Computed values

Within r2SCAN+D3(BJ), a two-dimensional structure of monoclinic Hf2ZrSSe5 (space group Cm, no. 8) (2 layers) is found to have a cleavage energy of 0.35 J/m².
Within PBEsol, tetragonal ordered Ba0.5Sr0.5HfO3 (space group P4/mmm, no. 123) (+2.4% uniaxial strain along [001]) is found to have a theoretical smallest direct gap of 3.758 eV.
Li5OBr3 (space group P4/mmm) was studied in r2SCAN, where its electronic permittivity equals 3.23, its lowest optical vibration at Γ equals 69 cm⁻¹, its highest vibration at Γ, with the longitudinal shift equals 619 cm⁻¹ and its mean frequency of the polar vibrations equals 140 cm⁻¹.
Within LDA, D022 TaAl3 (space group I4/mmm) is found to have a density of states within about 0.2 eV of the Fermi level of 0.149 states/eV per atom and a mean Fermi velocity of 3.432 10⁵ m/s.
hexagonal Hf3Au2BeAl3 (space group P-62m, no. 189) was studied in r2SCAN, where its net magnetic moment equals 0.00 μB per atom.
orthorhombic Rb2MoSe4 (space group Pnma, no. 62) was studied in r2SCAN+rVV10, where its static dielectric constant equals 8.1.
Within PBEsol, LaScO3 (space group P-6m2) (at 6 GPa) is found to have a lowest optical phonon at the zone centre (negative if imaginary) of 108.5 cm⁻¹, a mean lattice thermal conductivity at 300 K of 9.461 W/(m K), a lattice thermal conductivity across the c axis at 300 K of 7.346 W/(m K), a lattice thermal conductivity along the c axis at 300 K of 13.69 W/(m K) and a mean lattice thermal conductivity at 300 K with a single isotope of each element of 9.464 W/(m K).
Within r2SCAN, Hg7F12 (space group P4/mmm) is found to have a density of 9.37 g/cm³, an energy above competing phases of 17 meV/atom and a cohesive energy of 2.27 eV/atom.
2H-silver gallium oxide was studied in PBEsol, where its volume equals 11.9 Å³ per atom. Experimentally, AgGaO2 (Pna21) has a volume of 13.59 Å³/atom (293 K, diffraction).
orthorhombic NaCuMnTe2 (space group Fdd2, no. 43) was studied in r2SCAN, where its largest atomic moment equals 4.25 μB, its magnetisation equals 0.00 T and its lead of parallel spins over the best other order equals -76 meV per magnetic atom.
tetragonal HfTi2N3 (space group I4/mmm, no. 139) was studied in PET-OMAD-S (machine-learned potential), where its shear modulus (Hill average) equals 153.8 GPa, its Young's modulus (Hill average) equals 382.5 GPa, its elastic constant C11 equals 462.0 GPa, its elastic constant C12 equals 204.8 GPa, its elastic constant C13 equals 96.75 GPa and its elastic constant C33 equals 520.0 GPa.
Within r2SCAN, hexagonal KAuTe (space group P6_3/mmc, no. 194) is found to have a formation energy of -0.77 eV per atom.